Calculated properties

HSE predicts that MgPtSc2O6 [R-3] has a computed smallest valence-to-conduction band separation at the same k-point of 3.97 eV, a computed band gap including spin-orbit coupling of 4.00 eV and a computed minimum direct band gap with spin-orbit coupling of 4.00 eV.
r2SCAN+U predicts that CdMoO2(PO4) [P21/c] has an out-of-plane hole effective mass (⊥ ab) of 18 m₀, a hole effective mass along a of 39 m₀ and a m*h,b of 48 m₀.
HSE predicts that MgLa2TiO6 [R-3] (at the lattice parameters of MgLa2SnO6) has a computed smallest valence-to-conduction band gap at the same k-point of 4.856 eV.
r2SCAN+rVV10 predicts that TlDyCdCl6 [P-31c] (remark: 4f levels left out) has a convex hull distance ΔE_hull of 39 meV atom⁻¹, a ρ of 4.23 g/cm3 and a DFT+SOC formation energy of -1.918 eV/atom.
r2SCAN+U gives nickel(II) aluminate [P4122] an average volume of nickel atoms by Bader partitioning of 8.2 Å³, an average volume of aluminum atoms by Bader partitioning of 3.4 Å³ and an average volume of oxygen atoms by Bader partitioning of 12.5 Å³.
r2SCAN+rVV10 predicts that CaB2C2 [I4/mcm] has an enthalpy of formation of -0.44 eV/atom.
HSE predicts that the (001) surface plane of diindium pentatelluride(I) (terminated by Te over Te and In, from the bulk band edges) has a conduction band minimum below the vacuum level of 3.95 eV.
r2SCAN+rVV10 predicts that magnesium ditelluride [Pnnm] has a conduction-band density-of-states effective mass of 1.6 m₀, an effective density of states in the conduction band at 300 K of 5.1e+19 cm⁻³, a spacing of the two lowest CBs of 0.04 eV, a hole effective mass mh* of 0.52 m₀, a mh* (DOS) of 1.2 m₀ and an effective DOS Nv (T = 300 K) of 3.2e+19 cm⁻³.
r²SCAN predicts that Y3Mg3Ag2 [P-62m] has a small-sphere absorption in water over the 400–700 nm range of 28 μm²/μm³ and a small-sphere absorption in water over the 700–1350 nm range of 5.9 μm²/μm³.
When ZnTe (F-43m) is measured, the volume is 28.22 Å³/atom (diffraction). GGA-PBEsol predicts that ZnTe [P6422] has a volume per atom of 25.1 Å3/atom.
HSE gives Sc3AsSe3 [I4132] a computed smallest valence-to-conduction band separation at the same k-point of 0.55 eV.
PET-OMat-S+D3(BJ) (machine-learned potential) predicts that ordered Cd0.75Mg0.25S0.5Te0.5 [Pmm2] (-1.6% biaxial strain parallel to (100)) has a ΔE vs. the undeformed cell of 3.245 meV atom⁻¹ and an average in-plane stress (tensile positive) of -1.097 GPa.